Compound & Space group & System & Theory & Remark & Result & expt. \\
\hline
orthorhombic ScSbTe$_3$ & Pnma, orthorhombic & at 300 K & r2SCAN+rVV10 & - & median group speed of heat-carrying modes in the direction of poorest heat conduction 1.0 km s⁻¹; median τ of heat-carrying phonons along the direction of lowest κ 29 ps & - \\
MAB phase manganese aluminum boride (0 4 1) & - & - & r2SCAN & - & work function 4.63 eV & - \\
InSe(0001) [P6$_3$/mmc] covered by hexagonal HfB$_2$(0001) & - & - & r2SCAN+rVV10 & - & minimum interfacial distance 2.57 Å; interface dipole Δ -0.21 eV & - \\
rhombohedral ordered Si$_{0.5}$Ge$_{0.5}$ & R$\bar{3}$m, rhombohedral & +3% biaxial strain in the (11-20) plane, other dimensions held & GFN1-xTB (tight binding) & without LO-TO splitting & maximum zone-center phonon frequency (no LO-TO splitting) 387 cm⁻¹ & Si0.5Ge0.5 (diamond-type random alloy, Fd-3m): highest zone-centre phonon = 490 cm⁻¹ (film, 300 K, Raman scattering) \\
orthorhombic WMn$_2$B (tungsten manganese boride) & Cmcm, orthorhombic & - & r2SCAN & - & W 5d PDOS per atom integrated over occupied states 5.0; barycentre of the filled part of the W 5d band referenced to the Fermi energy -3.08 eV; Mn 3d PDOS per atom integrated over occupied states 5.8; barycentre of the filled part of the Mn 3d band referenced to the Fermi energy -2.26 eV; B 2p PDOS per atom integrated over occupied states 2.8; barycentre of the filled part of the B 2p band referenced to the Fermi energy -4.17 eV & - \\
tetragonal La$_2$BiSbTe$_2$ & P$\bar{4}$m2, tetragonal & - & r2SCAN+rVV10 & metallic, and in good metals electrons carry most of the heat & bulk-to-shear modulus ratio 1.80; longitudinal elastic wave velocity (v$_l$) 3.67 km s⁻¹; shear wave velocity 2.07 km s⁻¹; Debye sound velocity v$_D$ 2.31 km s⁻¹; characteristic Debye temperature Θ 217 K; glass limit of κ$_{lat}$ 0.43 W/(m K) & - \\
trigonal Pt$_3$Pd$_2$ intermetallic & P$\bar{3}$m1, trigonal & on the lattice of Pt3Au2 & SevenNet-l3i5 (machine-learned potential) & - & lowest Γ-point phonon frequency excluding acoustic modes (imaginary reported as negative) 31.47 cm⁻¹ & - \\
InAsS3 & Pnma & interstitial H, in the growth that favours it most & r2SCAN+rVV10 with HSE06 band edges & further charges may be stable & formation energy with the Fermi level at midgap 0.31 eV & - \\
cubic LiNbFeSn intermetallic & F$\bar{4}$3m, cubic & - & r2SCAN & - & E$_f$ -0.12 eV/atom & - \\
orthorhombic V$_5$Ga intermetallic & Cmmm, orthorhombic & - & r2SCAN & - & E$_f$ -0.12 eV/atom & - \\
trigonal Mg$_2$LaAs$_2$ (magnesium lanthanum arsenide) & P$\bar{3}$m1, trigonal & - & SOGGA & - & E$_f$ -0.90 eV/atom & - \\
triclinic C$_{24}$H$_{20}$O$_{10}$S$_2$ & P$\bar{1}$, triclinic & - & r2SCAN+rVV10 & - & energy above hull (E$_{hull}$) 244 meV/atom; atomisation energy per atom 5.08 eV/atom; density ρ 1.68 g/cm³ & - \\
Ag4Zr2Se3S3 & Cm & - & PBEsol & without LO-TO splitting & maximum zone-center phonon frequency (no LO-TO splitting) 347 cm⁻¹ & - \\
monoclinic gold monosulfide & C2/m, monoclinic & - & r2SCAN+rVV10 & - & rms atomic displacement of gold per Cartesian direction at 298 K 0.116 Å; rms atomic displacement of sulfur per Cartesian direction at 298 K 0.112 Å & - \\
ZnAl2SiP4 & I-42m & on the lattice of ZnGa2SiP4 & HSE06 & - & lowest Γ-point phonon frequency excluding acoustic modes (imaginary reported as negative) 122.0 cm⁻¹ & - \\
hexagonal lanthanum fluorosulfide & P6$_3$/mmc, hexagonal & - & HSE06 & - & theoretical E$_{gap}$ 2.92 eV & LaSF (P4/nmm): band gap = 2.8 eV (optical absorption edge) \\